r²SCAN gives CsNa$_{2}$Be$_{6}$(BO$_{3}$)$_{5}$ (C2, No. 5) a dE_g/dP of 20.9 meV/GPa, a calculated change in band gap per unit volumetric strain of -2.26 eV, a calculated volume deformation potential of the minimum direct band gap of -2.26 eV and an inverse volume compressibility of 108 GPa.
Experimentally, MnGa2Se4 (low-pressure tetragonal phase, I-4) has a bulk modulus of 44 GPa (high-pressure X-ray diffraction). r2SCAN+rVV10 predicts that MnGa$_{2}$Se$_{4}$ (manganese gallium selenide) (P$\bar{4}$2m, No. 111) has a dE_g/dP of 35.7 meV/GPa, a calculated change in band gap per unit volumetric strain of -1.63 eV, a calculated volume deformation potential of the minimum direct band gap of -2.00 eV, a logarithmic volume derivative of the magnetic moment of 0.07 and an inverse volume compressibility of 45.6 GPa.
r2SCAN+rVV10 predicts that Ca(BC$_{4}$N$_{4}$)$_{2}$·3H$_{2}$O (P$\bar{1}$, No. 2) has a dE_g/dP of -1.5 meV/GPa, a calculated change in band gap per unit volumetric strain of 0.01 eV, a calculated volume deformation potential of the minimum direct band gap of -0.03 eV and an inverse volume compressibility of 7.4 GPa.
r2SCAN+rVV10 predicts that BaCaMgP$_{2}$ (Cmc2$_{1}$, No. 36) has a dE_g/dP of -55.6 meV/GPa, a calculated change in band gap per unit volumetric strain of 2.64 eV, a calculated volume deformation potential of the minimum direct band gap of 2.56 eV and an inverse volume compressibility of 47.6 GPa.
r2SCAN+U gives CaMg$_{30}$NiO$_{32}$ (P4/mmm, No. 123) a dE_g/dP of 4.2 meV/GPa, a calculated change in band gap per unit volumetric strain of -0.70 eV and an inverse volume compressibility of 165 GPa.
r2SCAN+U gives calcite-type vanadium borate a dE_g/dP of -6.7 meV/GPa, a calculated change in band gap per unit volumetric strain of 1.32 eV, a calculated volume deformation potential of the minimum direct band gap of 1.23 eV, a logarithmic volume derivative of the magnetic moment of 0.15 and an inverse volume compressibility of 198 GPa.
r2SCAN+rVV10 predicts that Ba$_{4}$As$_{2}$O (I4mm, No. 107) has a dE_g/dP of -41.3 meV/GPa, a calculated change in band gap per unit volumetric strain of 1.74 eV, a calculated volume deformation potential of the minimum direct band gap of 1.74 eV and an inverse volume compressibility of 42.0 GPa.
r²SCAN gives Ba2Sr3CaMg2Si4O16 (P3m1) a dE_g/dP of 61.3 meV/GPa, a calculated change in band gap per unit volumetric strain of -6.80 eV and an inverse volume compressibility of 111 GPa.